Computed values

| Formula | Symmetry | System | Functional | Remark | Result | lab value |
|---|---|---|---|---|---|---|
| CsBrF₆ | R3̄m | +3% strain along the [0001] axis, no transverse cell relaxation | PET-MAD-S 1.6+D3(BJ) (machine-learned potential) | - | energy relative to the unstrained cell 1.136 meV/atom; uniaxial stress, positive in tension 0.640 GPa | - |
| EuPtAl₂Ge | I4mm | - | r2SCAN | - | electrons per atom (filled shells, Al 3p) 2.0; band centre from the Fermi level (filled shells, Al 3p) -3.91 eV; electrons per atom (filled shells, Ge 4s) 1.3; band centre from the Fermi level (filled shells, Ge 4s) -8.83 eV; electrons per atom (filled shells, Ge 4p) 3.0; band centre from the Fermi level (filled shells, Ge 4p) -3.04 eV | - |
| BiNiIO₆ | P3̄1c | - | HSE06 | - | free path beyond which half of the heat is carried at 300 K by the Boltzmann equation in HSE06 18.0 nm; share of the heat-carrying phonons' scattering that is by four-phonon collisions at 300 K by the Boltzmann equation in HSE06 9.2 % | - |
| TiSnS₂Se₂ | P1 | - | vdW-DF-cx | - | density of states within about 0.4 eV of the Fermi level 0.290 states/eV per atom | - |
| Rb3SrHg2Cl9 | P-3m1 | - | r2SCAN+rVV10 | - | theoretical least direct gap 1.84 eV; theoretical band gap with spin-orbit coupling 1.78 eV | - |
| Y6PtCu2 | Immm | - | r2SCAN | - | energy of formation -0.39 eV per atom | - |
| Ca(ClO₂)₂ | Ccce | - | r2SCAN+rVV10 | - | theoretical layer band gap 3.48 eV; theoretical layer least direct gap 3.53 eV | - |
| Sr2H2Po | I4/mmm | - | r2SCAN | - | energy above hull 0.0 meV/atom; cohesive energy 3.19 eV/atom; density 5.44 g/cm³; formation energy with spin-orbit coupling -1.062 eV/atom | - |
| Pnnm Bi2O2S(110) on P-4m2 AlInP2(001) [zincblende (100)] | - | - | r2SCAN+rVV10 | - | work of separation 0.612 J/m²; shortest distance across 2.13 Å; interface dipole -0.666 eV | - |
| Cu₂PO₄ | P1̄ | - | r2SCAN | - | volume 11.6 Å³ per atom | - |
| ZrAu | P4/nmm | - | r2SCAN | - | states at Fermi level with spin-orbit coupling 0.52 per eV per atom | - |
| Cu3ZnCo4O12 | Im-3 | - | r2SCAN+U | - | energy of formation -0.89 eV per atom | - |
| SnNbO4 | Cm | (100) surface | r2SCAN | perhaps lowered by a distortion | surface energy 0.67 J/m² | - |
| Bi2S2Se | R3m | - | rev-vdW-DF2 | - | lowest optical phonon at the zone centre (negative if imaginary) 40.86 cm⁻¹ | - |
| fluorite-type AuIn₂ | - | +0.5% (110) biaxial strain | HSE06 | - | volume 23.9 Å³ per atom | unstrained AuIn2 (Fm-3m): volume = 22.91 Å³/atom (diffraction) |
| Sr₂GaSn₂ | C2/m | - | r2SCAN | - | states at the Fermi level per eV per atom of its element (Sr 4d) 0.22; states at the Fermi level per eV per atom of its element (Ga 4s) 0.048; states at the Fermi level per eV per atom of its element (Ga 4p) 0.13; states at the Fermi level per eV per atom of its element (Sn 5s) 0.022; states at the Fermi level per eV per atom of its element (Sn 5p) 0.24 | - |
| Sr2PN3 | Cmce | at 600 K | r2SCAN | - | lattice thermal conductivity within one 100 nm grain (a) 3.3 W/(m K); lattice thermal conductivity within one 100 nm grain (b) 1.9 W/(m K); lattice thermal conductivity within one 100 nm grain (c) 2.3 W/(m K) | - |
| RbMgAlH6 | Imma | - | r2SCAN | - | energy above hull 0.0 meV/atom; cohesive energy 2.51 eV/atom; density 2.17 g/cm³ | - |
| TaWMo₂ | C2/m | - | HSE06 | without LO-TO splitting | top optical phonon 257 cm⁻¹ | - |
| Mg₂Cd₃S₅ | R3̄m | (112̄0)-oriented surface, 3.8 Å slab | PBEsol | - | surface energy 0.59 J/m² | - |
| B2 CaPd | - | Ca vacancy (V_Ca) diffusion, path: the easiest | r2SCAN on a learned potential's paths | - | migration barrier 0.46 eV | - |
| W4SiB4H | Imm2 | - | r2SCAN | - | net moment 0.00 μB per atom | - |
| AgInS₂ | R3̄m | - | r2SCAN | - | mean electron mass 0.36 electron masses | - |
| Nb₅RhIr₄ | P4/mmm | - | r2SCAN | - | permittivity at 633 nm (ε1) 13; permittivity at 633 nm (ε2) 27 | - |
| Ti₃SnN | Cmcm | - | r2SCAN | - | bulk modulus 147 GPa | - |
| Ag₂CdGeSeS₃ | Pc | - | r2SCAN | - | net moment 0.00 μB per atom | - |
| non-crystalline GaGeTe (atomic ratio Ga:Ge:Te = 9:7:84) | - | - | r2SCAN+rVV10 | a learned potential made the glass; its conductivities tend to be high | Cahill-Pohl minimum thermal conductivity at 300 K 0.23 W/(m K); Cahill-Pohl minimum thermal conductivity at high temperature 0.24 W/(m K); longitudinal speed of sound 2.20 km/s; transverse speed of sound 1.19 km/s | - |
| TiV₃Pd₁₂ | P4/mmm | - | r2SCAN | - | field gradient Vzz (Ti) -0.12 ×10²¹ V/m²; field gradient's asymmetry (Ti) 0.00; quadrupole coupling size (Ti) 0.717 MHz; highest NQR line (Ti) 0.154 MHz | - |
| CuNb₂S₆ | C2/m | - | r2SCAN+rVV10 | - | mean Bader basin volume (Cu) 12.5 Å³; mean Bader basin volume (Nb) 11.8 Å³; mean Bader basin volume (S) 23.0 Å³ | - |
| Sm₂O₂Te(101)/Si(100), coincidence cell 3 | - | - | r2SCAN+rVV10 with HSE06 band edges | 4f levels left out | valence offset (film less substrate) -0.445 eV; conduction offset (film less substrate) 0.465 eV | - |
| Sn₂Ge₂O₇ | P1̄ | - | r2SCAN shifted to the HSE06 gap | - | onset of direct absorption at 1 per μm 3.30 eV; theoretical onset above band gap 0.21 eV; onset of direct absorption at 10 per μm 3.86 eV; direct absorption at 589 nm 0.00 per μm; efficiency of an ideal solar cell 0.5 μm thick by direct absorption 2.4 % | - |
| PCl₃ | P1̄ | - | HSE06+D3(BJ) | - | lowest optical phonon at the zone centre (negative if imaginary) 28.28 cm⁻¹ | - |